formula & symmetry & case & method & remark & result & experiment \\
\hline
tetragonal FePt2Ni & P4/mmm & - & PBEsol & - & magnetic moment 1.2 μB per atom & - \\
ZrS3 & - & chlorine substituting for sulfur (3-fold site) in a sheet, with 8.33% chlorine & vdW-DF2 & doubtful & work function 6.0 eV & - \\
trigonal RbAlMo2O8 & P-3m1 & - & HSE06 & - & computed smallest valence-to-conduction band separation at the same k-point 5.43 eV; computed band gap including spin-orbit coupling 5.43 eV & - \\
Pt3Ga2S2 & R-3m & - & r2SCAN & - & real part of the dielectric function at 633 nm -2.6; ε_2 at 633 nm 14 & - \\
Rb2Na2ThS4 & C2/m & - & r2SCAN+rVV10 & - & electron effective mass m* 1.10 m_e & - \\
Sc2Pt2GeSi3 & Cm & - & r2SCAN & - & imaginary dielectric function ε_2 (interband only) at 3 eV 17; imaginary dielectric function ε_2 (interband only) at 5 eV 11 & - \\
alpha2-Ti3Al & - & - & r2SCAN & - & mean atomic volume 17 A^3/atom & volume = 16.72 Å³/atom (300 K, diffraction) \\
orthorhombic Mn2CoPt2Fe3 & Amm2 & - & r2SCAN & - & magnetic moment 2.4 μB per atom & - \\
orthorhombic MgAuO2 & Cmmm & - & r2SCAN & - & magnesium electric field gradient (V_zz) -1.47 ×10²¹ V/m²; asymmetry parameter η of the Mg EFG tensor 0.34; Mg NQCC (absolute value) 7.06 MHz; maximum magnesium nuclear quadrupole resonance (NQR) frequency 2.07 MHz & - \\
CaYAgS3 & C2/m & - & r2SCAN & - & energy separation between the two highest valence bands 0.62 eV & - \\
tetragonal CaMnIrGe2 & I-4m2 & (100) facet, 4.0 Å thick layer & HSE06 & - & work function 3.5 eV & - \\
orthorhombic Y3NbO7 & C222_1 & - & r2SCAN & signs depend on the cell's orientation & linear electrooptic coefficient r63 (ionic term) -1.15 pm/V; linear electrooptic coefficient r41 (ionic term) 0.79 pm/V; linear electrooptic coefficient r52 (ionic term) -0.02 pm/V & - \\
orthorhombic Mg(IO3)Cl & Cmce & - & r2SCAN+rVV10 & - & computed E_g 3.6 eV & - \\
Nb2PdSe2S4 & C2/m & electrons & r2SCAN + SOC & The undoped crystal's own electrons and holes change the coefficient by 10 μV/K or more up to 10²¹ per cm³ at 300 K, up to 10²¹ at 600 K and up to 10²¹ at 900 K, and the second set's often at heavier doping and lower temperature too. Those values hang on the overlap, and on giving electrons and holes the same relaxation time. r2SCAN can close a real gap & thermopower S with 1e+19 carriers/cm³ at room temperature -6 uV/K; thermopower S with 1e+20 carriers/cm³ at room temperature -5 uV/K; thermopower S with 1e+21 carriers/cm³ at room temperature -1 uV/K & - \\
monoclinic La4GeBiSe2 & P2/m & - & r2SCAN+rVV10 & - & Fermi-level DOS projected onto La 5d orbitals (per eV per La atom) 0.43; Fermi-level DOS projected onto La 4f orbitals (per eV per La atom) 0.068; Fermi-level DOS projected onto Ge 4s orbitals (per eV per Ge atom) 0.001; Fermi-level DOS projected onto Ge 4p orbitals (per eV per Ge atom) 0.12; Fermi-level DOS projected onto Bi 6s orbitals (per eV per Bi atom) 0.001; Fermi-level DOS projected onto Bi 6p orbitals (per eV per Bi atom) 0.083 & - \\
monoclinic Na2Ag2NpSe4 & C2/m & - & r2SCAN & - & electron effective mass m* 6.10 m_e & - \\
monoclinic Rb2Sc2PaSe6 & C2/m & - & r2SCAN+rVV10 & - & Sc NQCC (absolute value) 0.938 MHz; maximum scandium nuclear quadrupole resonance (NQR) frequency 0.197 MHz & - \\
tetragonal Tl2SeCl4 & P4/mmm & - & HSEsol & - & computed E_g 2.7 eV & - \\
triclinic Cu2MgSi4O12 & P-1 & - & r2SCAN & - & copper electric field gradient (V_zz) -17.9 ×10²¹ V/m²; asymmetry parameter η of the Cu EFG tensor 0.04; Cu NQCC (absolute value) 95.0 MHz; maximum copper nuclear quadrupole resonance (NQR) frequency 47.5 MHz; magnesium electric field gradient (V_zz) -2.13 ×10²¹ V/m²; asymmetry parameter η of the Mg EFG tensor 0.95 & - \\
AgGaGeSe4 & I-4 & electrons & r2SCAN + SOC & - & thermopower S with 1e+18 carriers/cm³ at 900 K -578 uV/K; thermopower S with 1e+19 carriers/cm³ at 900 K -386 uV/K; thermopower S with 1e+20 carriers/cm³ at 900 K -229 uV/K; thermopower S with 1e+21 carriers/cm³ at 900 K -121 uV/K & - \\
tetragonal MgNiO2 & I4_1/amd & - & HSE06 & - & computed smallest valence-to-conduction band separation at the same k-point 5.25 eV; D_calc 5.22 g/cm³; signed distance to the hull of all other phases (positive above) -1 meV per atom & - \\
cubic Mn3PdC & Pm-3m & - & HISS & not the ground state & average DOS within approximately ±0.2 eV of the Fermi level 0.279 states/eV per atom; spin polarization near E_F -10.05 %; largest local spin magnetic moment μ_spin 3.982 μ_B & - \\
orthorhombic BaSrCaSnO & Pmmm & 3/3 superlattice & r2SCAN & - & D_calc 4.782 g/cm³; average nearest-neighbor distance 2.760 Å; lattice constant a 5.165 Å; b 5.301 Å; unit-cell parameter c 15.21 Å; avg. distance from Sr to its 2 NNs 2.632 Å & - \\
RbTl2TaSe4 & I-42m & - & r2SCAN+rVV10 & - & formation energy -0.9 eV per atom & - \\
orthorhombic Ca3Ir2Ga3 & Pnma & - & r2SCAN & - & elastic constant C44 23.7 GPa; elastic constant C55 27.7 GPa; elastic constant C66 26.0 GPa & - \\
cubic ordered Ga0.875Al0.125As & F-43m & electron transport & r2SCAN + SOC & - & thermopower S with 1e+18 carriers/cm³ at room temperature -156 uV/K; thermopower S with 1e+19 carriers/cm³ at room temperature -49 uV/K; thermopower S with 1e+20 carriers/cm³ at room temperature -69 uV/K & - \\
tetragonal SrLa2S2F4 & I4/mmm & - & r2SCAN & - & root-mean-square displacement of Sr along one axis at 298 K 0.078 Å; root-mean-square displacement of La along one axis at 298 K 0.075 Å; root-mean-square displacement of S along one axis at 298 K 0.083 Å; root-mean-square displacement of F along one axis at 298 K 0.105 Å & - \\
orthorhombic BiInSe3 & Pnma & neutral bismuth monovacancy, bismuth chemical potential at its upper limit & r2SCAN+rVV10 & - & formation energy 2.9 eV & - \\
monoclinic C4H14N2O6P2Zn2 & P2_1/c & - & r2SCAN+rVV10 & - & distance to the convex hull 64 meV per atom; energy of cohesion 4.21 eV per atom; D_calc 2.39 g/cm³ & - \\
NiAs-type PtSn & P63/mmc & - & r2SCAN+rVV10 & - & formation energy -0.6 eV per atom & formation enthalpy = -117.2 kJ/mol, or -0.6071 eV/atom (298 K, direct calorimetry) \\
trigonal InPbSb & P3m1 & - & AM05 & - & frequency of the highest optical mode at Γ in the computed cell 128.3 cm⁻¹ & - \\
rhombohedral AsP & R-3m & 2D sheet, layer number N = 1 & r2SCAN+D3(BJ) & - & cleavage energy E_cl 0.4 J m-2 & - \\